Calculated properties

MnFe14Si (Pm-3m); r²SCAN; largest atomic magnetic moment: 3.35 μB; net magnetization: 2.45 T; magnitude of the spin polarisation of the Fermi-level density of states: 34 %; energy advantage of parallel spin alignment over the best alternative arrangement: 21 meV per magnetic atom
3C-silicon carbide, C vacancy defect complexed with a C vacancy defect; r²SCAN; pair binding energy (> 0 is attractive) for Vac_C[2+] + Vac_C[2+] → (Vac_C–Vac_C)[4+]: -1.40 eV; pair binding energy (> 0 is attractive) for Vac_C[+] + Vac_C[2+] → (Vac_C–Vac_C)[3+]: -0.10 eV; pair binding energy (> 0 is attractive) for Vac_C[+] + Vac_C[+] → (Vac_C–Vac_C)[2+]: 1.00 eV; pair binding energy (> 0 is attractive) for Vac_C[0] + Vac_C[+] → (Vac_C–Vac_C)[+]: 1.54 eV; pair binding energy (> 0 is attractive) for Vac_C[0] + Vac_C[0] → (Vac_C–Vac_C)[0]: 1.63 eV
VMn2Al5 (I4/mmm); optB86b-vdW; magnetic moment: 0.51 μB per atom
AgAl11O17 (Ama2); r²SCAN; Al–O nearest-neighbor distance: 1.69 Å; Ag–O nearest-neighbor distance: 2.58 Å
orthorhombic molybdenum(VI) oxide; BLYP (remark: it relaxed far from the starting structure); ΔEf: -2.07 eV per atom; vs measured: formation enthalpy -745.2 kJ/mol (molybdite, 298 K)
Bi3InSe6 (P21/m); r²SCAN+rVV10; pressure derivative of the band gap: -86.7 meV/GPa; calculated V(dE_g/dV): 2.52 eV; calculated direct band gap deformation potential ∂Eg,dir/∂ln V: 2.34 eV; K: 29.1 GPa
Ac3NCl6 (P-1); r²SCAN+rVV10; occupation n_6d per Ac atom: 1.3; normalized first moment of the occupied Ac 6d projected density of states about the VBM: -2.47 eV; occupation n_5f per Ac atom: 0.4; normalized first moment of the occupied Ac 5f projected density of states about the VBM: -1.99 eV; occupation n_2p per N atom: 3.8; normalized first moment of the occupied N 2p projected density of states about the VBM: -0.23 eV
CdI2-type nickel dioxide, Li in an interstitial position; r²SCAN+rVV10 with HSE06 band edges; trap level Et − Ev (+/0): 2.40 eV; trap depth Ec − Et (+/0): 0.09 eV
Ta2RuPt (I4/mmm); r²SCAN; η of the EFG at Ta: 0.00; η of the EFG at Ru: 0.00
Gd2Cu(SO4)2(TeO3)2 (P-1); r²SCAN; shear modulus μ: 33.5 GPa; Young's modulus (Y): 84.0 GPa; Poisson's coefficient ν: 0.25; theoretical density: 5.34 g/cm3; K: 54.8 GPa; AU: 0.77
Na2NiH4 (I4/mmm); PBEsol+SOC; average DOS within approximately ±0.2 eV of the Fermi level: 0.142 states/eV per atom
K2SmP2S7(001) surface (C2), K termination above S, from the bulk band edges; HSE06 (remark: 4f levels left out); E_vac − E_CBM: 2.12 eV
BaCo2P2 (P3221); r²SCAN shifted to the HSE06 gap; calculated onset–gap separation (E_onset − E_gap): 0.11 eV; absorption threshold for vertical transitions at α = 10 μm⁻¹: 0.72 eV; absorption coefficient at 589 nm from direct transitions: 85 per μm; photovoltaic efficiency limit of a 0.5 μm film from direct optical transitions: 18.6 %
ScAu2O4 (I41/a); LDA (remark: doubtful: a missing or small moment may come from starting with too little spin, or none); average DOS within approximately ±0.4 eV of the Fermi level: 0.518 states/eV per atom
SrLa2O4 (Cmcm), electrons; HSE06 with spin–orbit coupling; Seebeck coefficient (1e+18 cm⁻³ doping, 900 K): -619 μV K⁻¹; Seebeck coefficient (1e+19 cm⁻³ doping, 900 K): -421 μV K⁻¹; Seebeck coefficient (1e+20 cm⁻³ doping, 900 K): -229 μV K⁻¹; Seebeck coefficient (1e+21 cm⁻³ doping, 900 K): -78 μV K⁻¹
kesterite Cu2ZnSnSe4 (I-4); PET-MAD-S 1.6 (machine-learned potential); atomic volume: 23.2 Å3/atom; vs measured: Cu2ZnSnSe4 (I-42m): volume 22.93 Å³/atom (diffraction)
Cs2TiF5 (Pmmm); r²SCAN+U shifted to the HSE06 gap; n (E ∥ a, λ = 589 nm): 1.46; refractive index along the b axis at 589 nm: 1.48; refractive index nc at 589 nm: 1.48
CaSmCuO3Cl (P4/nmm); r²SCAN shifted to the HSE06 gap; static refractive index n(0): 2.09; high-frequency dielectric constant ε∞: 4.35; n at 589 nm: 2.19; optical birefringence (λ → ∞): 0.319; birefringence (λ = 589 nm): 0.438; Abbe coefficient: 11
C6H5IN2O2 (P-1); r²SCAN+rVV10; shear modulus μ: 6.2 GPa; Young's modulus (Y): 16.5 GPa; Poisson's coefficient ν: 0.32; theoretical density: 2.42 g/cm3; K: 13.7 GPa; AU: 7.1
PbZrS3 (Pnma), p-type carriers; HSE06 with spin–orbit coupling; peak τ-scaled power factor σS²/τ at room temperature: 6.3 ×10¹⁰ W/(m K² s); peak τ-scaled power factor σS²/τ at 600 K: 14 ×10¹⁰ W/(m K² s); peak τ-scaled power factor σS²/τ at 900 K: 22 ×10¹⁰ W/(m K² s)
Y3Ni4Si4 (Immm); GGA-PBE; ΔEf: -0.79 eV per atom
EuAgTeF (P4/nmm); HSE06; frequency of the lowest Γ-point optical mode (negative values denote imaginary frequencies): 49.34 cm^-1
HgZn3Se4 (Pmn21); r²SCAN+rVV10 and r²SCAN; strongest infrared line wavenumber: 186 cm^-1; IR intensity of the most intense mode: 242 km/mol; sum of IR intensities: 1374 km/mol; max. polar LO freq.: 244 cm^-1
Cd0.25Mg0.75Te/CdTe on CdTe(001); HSE06 with spin–orbit coupling; ΔEc (second layer relative to the first layer): -0.685 eV; ΔEv (first layer relative to the second layer): -0.477 eV; calculated Eg(first layer): 2.43 eV; calculated Eg(second layer): 1.27 eV